Simulation summary

r²SCAN gives YSc2AlN4 (R-3m) (ε_biax = -1.6% in the (10-10) plane) a calculated smallest valence-to-conduction band gap at the same k-point of 1.586 eV. rev-vdW-DF2 predicts that BiAsSe3 (Pnma) has a mass density of 6.51 g cm⁻³ and an energy above the lowest-energy combination of other phases of 39 meV/atom. r2SCAN+rVV10 predicts that Eu3InP3 (Pnma) has a reflectance at 450 nm of 36 %, a reflectance at 550 nm of 32 %, a reflectance at 633 nm of 28 % and a reflectance at 650 nm of 28 %. In experiments on Si0.5Ge0.5 (diamond-type random alloy, Fd-3m), the highest zone-centre phonon is 490 cm⁻¹ (film, 300 K, Raman scattering). r²SCAN gives ordered Si0.5Ge0.5 (Imm2) (ε_biax = -1.6% in the (001) plane) (remark: without LO-TO splitting) a highest optical phonon frequency at Γ of 483 1/cm. r2SCAN+U predicts that Cd2NiPaO6 (C2/m) has a magnetic moment per atom of 0.10 μ_B/atom. SCAN+rVV10 gives Al2B4As3PSb2 (Cm) (+3% [010] uniaxial strain) a calculated Eg of 0.52 eV. r2SCAN+rVV10 with HSE06 band edges gives Im-3m Fe(110) on R-3c RhF3(10-14) (remark: this method failed a lab check: a barrier's change between two metals on one substrate) an Ec − EF at the interface of 1.81 eV and an EF − Ev at the interface of 1.39 eV. r²SCAN predicts that PtGa (P213) has a mean Bader atomic volume of platinum of 18.8 Å3 and a mean Bader atomic volume of gallium of 11.0 Å3. r²SCAN gives the (10-10) surface of MnBe2 (P63/mmc) (ending in half a plane of Be over 2 Be and Mn2Be) a direction-averaged surface stress (tensile positive) of 0.6 N/m. r2SCAN with HSE06 band edges predicts that O vacancy in NH4ScAs2O7 (P21/c) (site 4e at 0.01 0.52 0.27, in equilibrium with the phases into which the crystal would decompose) (remark: further charges may be stable; The perfect crystal gains by a distortion that a defect or a carrier set off in another calculation, so it is probably unstable at 0 K, and these numbers are for the undistorted form) has a ΔHf (EF = E_VBM + Eg/2) of 0.56 eV. HSE03 gives CoPdSn4 (P4/mmm) a calculated Eg of 0.00 eV. r²SCAN predicts that PdAg (Fd-3m) (remark: metallic, and in good metals electrons carry most of the heat) has a carrier thermal conductivity at room temperature according to the Wiedemann–Franz law of 200 W/(m·K), a K/G of 3.04, a longitudinal wave velocity of 4.29 km s⁻¹, a transverse wave speed cT of 2.05 km s⁻¹, a mean sound velocity vm of 2.31 km s⁻¹, a Debye temperature (ΘD) of 273 K and a minimum lattice thermal conductivity of 0.74 W/(m·K).